Q: What does r2SCAN+rVV10 give for Zn2TeO3Cl2 in Pccn, No. 56?
A: The static permittivity is 7.9.

Experiment gives unstrained ZnS (cubic, F-43m) an electron mass of 0.34 m_e.
Task: estimate the TPSS result for zinc-blende ZnS in F-43m (+3% biaxial strain in the (001) plane).
Answer: mean electron mass 0.17 electron masses

Q: What does r2SCAN+rVV10 give for Sn3Sr5 in I4/mcm, No. 140?
A: The density is 4.40 g/cm³, the energy above competing phases is 6 meV/atom, the cohesive energy is 3.29 eV/atom and the states at Fermi level is 0.23 per eV per atom.

Task: estimate the r2SCAN+rVV10 result for MnCoPN3 in Cc, No. 9.
Answer: largest atomic moment 3.72 μB and magnetisation 0.00 T

Experimentally, HgTe (F-43m) has a formation enthalpy of -7.6 kcal/mol (298 K).
Task: estimate the PET-OMat-S (machine-learned potential) result for cubic mercuric telluride in F-43m, No. 216.
Answer: energy of formation -0.16 eV per atom

Q: What does r2SCAN+rVV10 give for BaUO4 (barium monouranate) in R-3m, No. 166?
A: The volume is 14.8 Å³ per atom.

Task: estimate the HSE06 hybrid DFT result for InScN2 in P-4m2.
Answer: calculated smallest direct gap 3.030 eV

Task: estimate the r2SCAN meta-GGA result for CuZr3H4 in P4/mmm, No. 123.
Answer: density 6.30 g/cm³ and states at Fermi level 0.344 per eV per atom

Task: estimate the r2SCAN meta-GGA result for Ni3VTi3 in P-6m2, No. 187.
Answer: volume 13.3 Å³ per atom

Task: estimate the r2SCAN+rVV10 result for AlGaCaAs2 in P63mc, No. 186.
Answer: energy of formation -0.81 eV per atom

Task: estimate the r2SCAN+rVV10 result for CsNa2As in Fm-3m.
Answer: energy above competing phases 86 meV/atom

Task: estimate the r2SCAN+rVV10 result for CrNa3O4 in I-42m, No. 121.
Answer: energy of formation -1.99 eV per atom

Q: What does GGA-PBE give for SnCaBaS4 in Ama2, No. 40?
A: The density is 3.55 g/cm³, the energy above competing phases is 24 meV/atom and the cohesive energy is 4.15 eV/atom.

Task: estimate the r2SCAN+U result for a neutral O vacancy in ordered Cs0.5Rb0.5CoO2 in I-4, No. 82.
Answer: change of the net moment by a vacancy 0.00 μB

Task: estimate the GGA-PBEsol result for stannite CZGS in I-42m, No. 121.
Answer: shear modulus (Hill average) 35.85 GPa, Young's modulus (Hill average) 94.40 GPa, elastic constant C11 115.0 GPa, elastic constant C12 71.37 GPa and elastic constant C13 71.04 GPa

Task: estimate the GGA-PBE result for AlZnCa2Ge2 in P-6m2, No. 187.
Answer: net moment 0.00 μB per atom

Q: What does GGA-PBEsol give for LaAl2 in Fd-3m, No. 227 (on the lattice of Mg2La)?
A: The mean distance to the nearest neighbour is 3.244 Å and the mean distance from the Al site to its 6 nearest neighbours is 3.068 Å.

Q: What does r2SCAN meta-GGA give for CuNaS in Fddd, No. 70?
A: The density is 3.19 g/cm³, the energy above competing phases is 73 meV/atom and the cohesive energy is 3.38 eV/atom.

Task: estimate the r2SCAN meta-GGA result for Au2BaF8 in I422, No. 97.
Answer: shear modulus 9 GPa and Young's modulus 25 GPa

Q: What does LDA (VWN) give for WC-type niobium mononitride in P-6m2, No. 187 (+1% biaxial strain in the (11-20) plane)?
A: The density of states within about 0.2 eV of the Fermi level is 0.116 states/eV per atom.

Task: estimate the r2SCAN meta-GGA result for Sc6Rh30Ge19 in P-3.
Answer: volume 15.3 Å³ per atom

Q: What does GGA-PBE give for L11 CuPt in R-3m, No. 166?
A: The density of states within about 0.2 eV of the Fermi level is 0.424 states/eV per atom, the mean Fermi velocity is 7.426 10⁵ m/s, the Drude plasma energy (mean over directions) is 6.946 eV, the Drude plasma energy (in the basal plane) is 7.786 eV, the Drude plasma energy (along c) is 4.850 eV and the resistivity times mean free path, ρλ (mean over directions) is 8.225 10⁻¹⁶ Ω m².

Task: estimate the GGA-PBEsol result for AlNb2C MAX phase in P63/mmc, No. 194.
Answer: density of states within about 0.2 eV of the Fermi level 0.397 states/eV per atom

Q: What does HSE06 hybrid DFT give for PtCu3Te2I3 in P-3m1, No. 164?
A: The calculated least direct gap is 1.18 eV.

Task: estimate the GGA-PBEsol result for 2H-aluminium phosphide(10-10) surface (16.7 Å film).
Answer: surface ionization energy 5.70 eV

In experiments on Te (P3121), the volume is 34.00 Å³/atom (diffraction).
Task: estimate the GGA-PBE result for Te in I4/mmm.
Answer: volume 32.9 Å³ per atom

Q: What does GGA-PBEsol give for a neutral Se vacancy (site 1 of 2) in Cd3S2Se in Cm, No. 8 (36-atom cell, from the pure elements)?
A: The defect formation energy is 2.55 eV.

Q: What does PET-OMat-S (machine-learned potential) give for MoTiN in P3m1, No. 156?
A: The bulk modulus is 224 GPa.

Q: What does r2SCAN meta-GGA give for ZrYNaS4 in Imma, No. 74?
A: The net moment is 0.00 μB per atom.

In experiments on Si (Fd-3m), the longitudinal speed of sound is 9.05 km/s (average value), the transverse speed of sound is 5.344 km/s (cubic, 0 K) and the Debye temperature is 645 K (diamond, 300 K).
Q: What does DFT-LDA give for diamond cubic elemental silicon in Fd-3m, No. 227?
A: The longitudinal speed of sound in a polycrystal is 8.641 km/s, the transverse speed of sound in a polycrystal is 5.125 km/s and the elastic Debye temperature is 622.6 K.

Q: What does r2SCAN meta-GGA give for Na2Cu5S5 in P63/mmc?
A: The density is 4.21 g/cm³, the energy above competing phases is 26 meV/atom, the cohesive energy is 3.59 eV/atom and the states at Fermi level is 0.66 per eV per atom.

Task: estimate the DFT-LDA result for IrHf2 in I4/mcm, No. 140.
Answer: energy of formation -0.68 eV per atom